formula, space group, case, method, remark, result, measured
orthorhombic Se2 Te1 Y2, Immm, -, "a model fitted to full electron-phonon transport (PBEsol, on bands fitted to HSE06's, with spin-orbit coupling)", -, "maximum p-type power factor (direction-averaged, from a model fitted to full matrix elements) 3.6 μW/(cm K²)", -
HfSe3/HfS3 heterobilayer, -, -, r2SCAN+rVV10, -, areal binding energy 16.41 meV Å⁻²; interface spacing 3.49 Å; interface dipole -0.01 eV, -
monoclinic Ir2 Rh1 Te6, C2/m, "Bi atom occupying a Te lattice site (next to 3 Ir), doped with 8.33% bismuth", r2SCAN, -, unit-cell parameter a 20.06 Å; cell length b 4.043 Å; cell length c 5.420 Å; average distance from the dopant site to its 3 nearest neighbors 2.798 Å; change in average atomic volume 0.726 %, -
Ca2CrO4, C2, -, HSE06, -, computed bandgap 2.3 eV, -
delafossite silver aluminate, R-3m, -, r2SCAN, -, average total dielectric constant (electronic + ionic) 9.9; mean energy ⟨ħω⟩ of the polar phonon modes 68 meV; average phonon energy 49 meV, -
orthorhombic Ce4 Cl1 S3, Cmmm, -, r2SCAN, -, formation enthalpy -2.2 eV atom⁻¹, -
tetragonal Hf3 Si1 (112) surface, I4/mmm, "Hf3 Si1-terminated, with Hf3 Si1 beneath", r2SCAN, -, directionally averaged tensile surface stress 2.2 N/m, -
theta-alumina, -, -, r2SCAN, -, coefficient of thermal expansion (CTE) in the a direction at 300 K 3.3 ppm/K; b-axis CTE at 300 K 5.6 ppm/K; axial thermal expansivity αc at 300 K 4.7 ppm/K, "Al2O3 (phase not stated): linear thermal expansion coefficient = 8.3 10⁻⁶/K (in the basal plane); Al2O3 (sapphire, R-3c): linear thermal expansion coefficient = 7 10⁻⁶/K (single crystal, along c, 298 to 373 K)"
tetragonal Br2 Cl4 Hf1 K2, I4/m, -, PET-OMAD-S (machine-learned potential), without LO-TO splitting, maximum zone-center phonon frequency (no LO-TO splitting) 307 cm^-1, -
pyrophanite (manganese titanate), R-3, -, the RPA on the spins' coupling (on r2SCAN+U's orbitals), -, RPA energy gain of ferromagnetic over antiparallel alignment -31 meV per magnetic atom, -
cubic Ba2 Hf1 O6 Pt1, Fm-3m, p-type carriers, r2SCAN+SOC, -, thermopower at 900 K for a doping level of 1e+18 cm⁻³ 816 uV/K; thermopower at 900 K for a doping level of 1e+19 cm⁻³ 618 uV/K; thermopower at 900 K for a doping level of 1e+20 cm⁻³ 419 uV/K; thermopower at 900 K for a doping level of 1e+21 cm⁻³ 222 uV/K, -
trigonal Ga2 Pd2 Sr1 Y1, P-3m1, -, r2SCAN, -, ρλ figure of merit along the worst transport axis 26.8 ×10⁻¹⁶ Ω m², -
orthorhombic EuH2 (europium(II) hydride), Pnma, -, r2SCAN, -, frequency of the highest phonon mode 1125 cm^-1; maximum longitudinal phonon frequency at the Gamma point 1125 cm^-1; average phonon frequency ⟨ω⟩ 583 cm^-1; TD derived from the average phonon frequency 1118 K; largest phonon band gap 470 cm^-1; phonon zero-point energy EZP 108.4 meV/atom, -
monoclinic Al2 Ba3 La1 O8, P2/c, -, HSE06, -, computed bandgap 2.5 eV, -
delafossite CuGaO2, R-3m, -, r2SCAN, -, B0 174 GPa, "bulk modulus = 202 GPa (delafossite, powder)"
vacancy-ordered double perovskite cesium tin(IV) iodide, -, -, HSE06, -, computed minimum direct band gap 0.77 eV, -